With DD-RSH-CAM, we obtain for SbI3Br2Cl6 [P-1, No. 2] (at 3 gigapascals) a computed energy gap of 2.49 eV.

With r2SCAN, we obtain for Na6OCl4 [R-3c, No. 167] a computed energy gap of 2.51 eV.

With HSE06, we obtain for Li4IBr2Cl [Pmn21] a computed energy gap of 5.93 eV.

Calculations on a (0 0 1) slab of LiBeN [P21/c, No. 14] (thickness t = 7.1 Å) with HISS yield a computed energy gap of 2.83 eV.

With HSE06, we obtain for PtGeS [Pca21, No. 29] a computed energy gap of 1.42 eV.

Calculations on CsCl-type CsAu [Pm-3m, No. 221] (r2SCAN-optimized structure) with PBE0 yield a computed energy gap of 1.73 eV. Measurements on CsAu (Pm-3m) find an optical gap of 2.6 eV (optical absorption).

Calculations on Pd4Cu3Sb2 [C2/m, No. 12] with r2SCAN yield a computed energy gap of 0.00 eV.

With r2SCAN, we obtain for Y4Ni3Rh [Pmm2, No. 25] a computed energy gap of 0.00 eV.

Calculations on a (0 1 0) slab of ordered CdS0.5Te0.5 [Pmc21, No. 26] (thickness t = 7.5 Å) with MS1 yield a computed energy gap of 1.21 eV.

Calculations on LiTl2RhCl6 [P-3m1, No. 164] with HSE06 yield a computed energy gap of 3.04 eV.

Calculations on NbMoNiAl [F-43m, No. 216] with PBEsol+SOC yield a computed energy gap of 0.00 eV.

With r2SCAN, we obtain for ErTl [Pm-3m, No. 221] (remark: 4f levels left out) a computed energy gap of 0.00 eV.

With OFR2, we obtain for Y2Rh2Zn [Immm, No. 71] a computed energy gap of 0.00 eV.

Calculations on Be3B [Pnma, No. 62] with r2SCAN yield a computed energy gap of 0.00 eV.

Calculations on COS [R3m, No. 160] with HSE06+D3(BJ) yield a computed energy gap of 6.06 eV.

Calculations on ordered TlTe0.5S1.5 [Pnma, No. 62] with HSE06 yield a computed energy gap of 1.86 eV. Experiment gives it a smallest direct gap of 1.61 eV (UV/Vis/NIR absorption).

Calculations on MgBe3SeTe3 [Amm2] with HSE06 yield a computed energy gap of 2.25 eV.

With r2SCAN, we obtain for Ba3Au2In4 [C2/m] a computed energy gap of 0.00 eV.

Calculations on Al5Sb3Se3 [Pmm2] (+2.4% uniaxial strain along [010]) with RS-DDH yield a computed energy gap of 1.49 eV.

Calculations on Ti2Pt2GaSb [I-42d] with HSE06 yield a computed energy gap of 1.43 eV.

With HSE06, we obtain for NaAg(CO3)2 [R-3, No. 148] a computed energy gap of 1.34 eV.

With r2SCAN+D3(BJ), we obtain for CdO [Fm-3m] (remark: doubtful: the gap is so narrow that the bands may be crossed or inverted) a computed energy gap of 0.09 eV. Experimentally, it has an optical gap of 2.1 eV (mostly optical data, may exceed electronic gap).

With HSE06+D3(BJ), we obtain for Li2ThBr6 [P-31m, No. 162] a computed energy gap of 5.31 eV.

With HSE06, we obtain for K2PuOs3O12 [C2] a computed energy gap of 0.48 eV.

With r2SCAN+rVV10, we obtain for Ca2SnI6 [P-31m] a computed energy gap of 3.07 eV.

Calculations on AuSnAs [C2] with N12-SX yield a computed energy gap of 0.37 eV.

Calculations on Ta6Ru5Rh [C2/m, No. 12] with r2SCAN yield a computed energy gap of 0.00 eV.

Calculations on InCuTiCl6 [P312] (-0.75% biaxial strain in the (0001) plane) with HSE06 yield a computed energy gap of 1.39 eV.

Calculations on ScInN2 [P3m1] (at 8 GPa) with MN15-L yield a computed energy gap of 1.66 eV.

Calculations on YGaAlAs3 [C2221, No. 20] with DSH yield a computed energy gap of 1.90 eV.

With HSE06, we obtain for ZnInGaTe3S [P1, No. 1] a computed energy gap of 1.91 eV.

With HSEsol, we obtain for Ti3Zn2Ga [P4/mmm, No. 123] a computed energy gap of 0.00 eV.